UGeO4 (I41/a): theory against experiment

Lattice constant c. Measurements give 11.23 Å (scheelite) and 11.226 Å (scheelite). Calculations give 10.98 Å with DFT (PBEsol).

Volume. In the lab it is 12.09 Å³/atom (diffraction). Calculations give 12.11 Å³/atom with r2SCAN meta-GGA, 12.24 Å³/atom with r²SCAN+U, 11.84 Å³/atom with DFT (PBEsol), 12.24 Å³/atom with MACE-MPA-0 (machine-learned potential) and 12.12 Å³/atom with PET-OMat-S+D3(BJ) (machine-learned potential).

Lattice constant a. Measurements give 5.08 Å (scheelite) and 5.084 Å (diffraction). Calculations give 5.088 Å with DFT (PBEsol).